Crystal & Space group & System & Method & Mean atomic volume [Å^3/atom] & observed \\
\hline
lutetia & Pbcn & - & SevenNet-0 (machine-learned potential) & 13.2 & Lu2O3 (I213): volume = 14.02 Å³/atom (diffraction) \\
Nb10Mo2Sb4H & P-4m2 & - & r2SCAN meta-GGA & 17.1 & - \\
ZnMg3STe3 & R3m & - & PET-OMat-S (machine-learned potential) & 30.2 & - \\
chalcopyrite AgInS2 & I-42d & - & HSEsol & 23.9 & volume = 24.16 Å³/atom (diffraction) \\
Sn2CoLa6 & P-62m & -1.5% biaxial strain in the (0001) plane & PET-OMat-S (machine-learned potential) & 30.5 & - \\
Ti2Co5SiB2 & P4/mbm & - & r2SCAN meta-GGA & 10.2 & - \\
WLaO4 & C2/c & +2% biaxial strain in the (010) plane & DFT (PBEsol) & 13.6 & - \\
Sc4CoIr & C2/c & - & r2SCAN meta-GGA & 19.7 & - \\
delta-yttrium(III) sulfide & - & - & DFT (PBEsol) & 23.1 & volume = 23.57 Å³/atom (293 K, diffraction) \\
Ba4GeTeI2 & P2/m & - & DFT (PBEsol) & 42.2 & - \\
Cu2PdO4 & I41/a & - & r²SCAN+U & 13.2 & - \\
AuZr & P4mm & - & r2SCAN meta-GGA & 20.0 & - \\
Y2HfSi2 & P4/mbm & - & r2SCAN meta-GGA & 21.9 & - \\
BiIn4Cu2SbTe4 & C222 & - & r²SCAN0 & 32.0 & - \\
tetragonal cesium tin bromide & - & - & DFT (PBEsol) & 37.8 & - \\
AlGaNP & P3m1 & +3% uniaxial strain along [0001] & r2SCAN meta-GGA & 15.8 & - \\